{"formula": "tetragonal Li3Ni4FeO8", "sg": "I4/mmm", "xc": "r²SCAN+U", "remark": "the magnetic order is undecided", "largest atomic moment [μB]": 3.36, "magnetisation [T]": 0.59, "size of the spin polarisation at Fermi level [%]": 90, "lead of parallel spins over the best other order [meV per magnetic atom]": -12}
{"formula": "tetragonal CaFe2B2", "sg": "I4/mmm", "xc": "r2SCAN", "density [g/cm³]": 4.41, "cohesive energy [eV/atom]": 4.92, "states at Fermi level [per eV per atom]": 0.424}
{"formula": "BaMnIrO6", "sg": "P312", "xc": "r2SCAN", "density [g/cm³]": 6.15, "energy above competing phases [meV/atom]": -14, "cohesive energy [eV/atom]": 5.06}
{"formula": "beta-tin monoselenide", "experiment": "formation enthalpy = -94.5 kJ/mol (β, 298 K)", "xc": "optB86b-vdW", "formation energy [eV/atom]": -0.46}
{"formula": "zinc-blende InP", "sg": "F-43m", "case": "(110) surface, 18.7 Å film", "experiment": "surface energy = 0.86 J/m² ((110) face, fracture surface energy)", "xc": "WC", "remark": "doubtful: it includes the strain energy of another functional's geometry", "surface energy [J/m2]": 0.69}
{"formula": "1T-tantalum diselenide", "case": "2D form, 2-layer", "xc": "PBE+D3(BJ)", "cleavage energy [J/m2]": 0.64}
{"formula": "zinc-blende magnesium selenide", "experiment": "band gap = 4.0 eV (zincblende)", "xc": "HSE06@PBE", "calculated smallest direct gap [eV]": 3.561}
{"formula": "cubic V4Ru3Ge", "sg": "Im-3m", "xc": "r2SCAN", "volume [Å³/atom]": 13.7}
{"formula": "cubic LuNi4Cd", "sg": "F-43m", "xc": "r²SCAN+rVV10", "net magnetic moment [μB/atom]": 0.00}
{"formula": "cubic Ti6RhIn", "sg": "Pm-3", "xc": "PBE", "net magnetic moment [μB/atom]": 0.00}
{"formula": "zinc-blende ZnS", "experiment": "volume = 19.09 Å³/atom (diffraction)", "xc": "PBE", "volume [Å³/atom]": 20.2}
{"formula": "monoclinic Mg7H10F4", "sg": "C2/m", "xc": "HSE06", "static dielectric constant": 4.3}
{"formula": "YRhPtSi2", "sg": "P4/nmm", "xc": "r2SCAN", "net magnetic moment [μB/atom]": 0.00}
{"formula": "TiMoN", "sg": "R3m", "xc": "r2SCAN", "elastic constant C13 [GPa]": 173.3, "elastic constant C33 [GPa]": 443.6, "elastic constant C44 [GPa]": 17.78, "Drude plasma energy (mean over directions) [eV]": 4.441, "Drude plasma energy (in the basal plane) [eV]": 4.472, "Drude plasma energy (along c) [eV]": 4.380}
{"formula": "trigonal Sr2TeCl2", "sg": "P-3m1", "xc": "GW (G₀W₀@r²SCAN)", "calculated band gap [eV]": 5.02}
{"formula": "orthorhombic Pb2SnCl6", "sg": "Pnma", "xc": "HSE06", "calculated least direct gap [eV]": 4.38}